According to MACE-MPA-0+D3(BJ) (machine-learned potential), Ca$_{3}$ScNP$_{2}$ (Immm) has a volume of 19.9 Å^3/atom.

As measured, PtGa2 (Fm-3m) has a volume of 17.21 Å³/atom (diffraction). At the r2SCAN+rVV10 level, fluorite-type PtGa$_{2}$ (Fm$\bar{3}$m) shows a volume of 17.2 Å^3/atom.

According to PET-OMAD-S (machine-learned potential), Pb$_{3}$S$_{2}$Te (P$\bar{3}$m1) has a volume of 28.1 Å^3/atom.

At the r2SCAN level, Rh2GaSi (P4/mmm) shows a volume of 13.3 Å^3/atom.

At the r2SCAN level, ScTiRu (Pmmm) shows a volume of 17.1 Å^3/atom.

According to PBEsol, TaPt2Pd (Pmmn) (+0.8% biaxial strain in the (001) plane) has a volume of 15.3 Å^3/atom.

When BaRuO3 (R-3m) is measured, the volume is 13.78 Å³/atom (diffraction). At the PET-MAD-S 1.6 (machine-learned potential) level, BaRuO$_{3}$ (P6$_{3}$mc) shows a volume of 14.7 Å^3/atom.

Measurements on CrBr3 (R-3) find a volume of 25.74 Å³/atom (diffraction). At the r2SCAN+U+rVV10 level, CrBr3 (R-3) shows a volume of 26.6 Å^3/atom.

Experiment gives unstrained LaCuO3 (R-3c) a volume of 11.54 Å³/atom (diffraction). At the PBEsol level, LaCuO3 (R-3c) (-0.5% biaxial strain in the (0001) plane) shows a volume of 11.2 Å^3/atom.

According to PBEsol, Ag$_{2}$InGaTe$_{4}$ (I$\bar{4}$) has a volume of 31.4 Å^3/atom.

In experiments on TaSi2 (P6422), the volume is 14.47 Å³/atom (diffraction). At the r2SCAN level, TaSi2 (Fddd) shows a volume of 14.6 Å^3/atom.

According to MACE-MPA-0 (machine-learned potential), WRu$_{3}$IrSi$_{5}$ (P4mm) has a volume of 13.0 Å^3/atom.

According to vdW-DF3-opt2, Cs$_{2}$HgGeTe$_{4}$ (I$\bar{4}$2m) has a volume of 37.5 Å^3/atom.

At the r2SCAN level, CaMgSe2 (P4/mmm) shows a volume of 23.6 Å^3/atom.

According to r2SCAN, Hf$_{2}$Al$_{6}$Ge (C2/m) has a volume of 17.2 Å^3/atom.

According to HSE06, In$_{4}$AlP$_{4}$As (Imm2) ((010)-plane biaxial strain: +3%) has a volume of 26.1 Å^3/atom.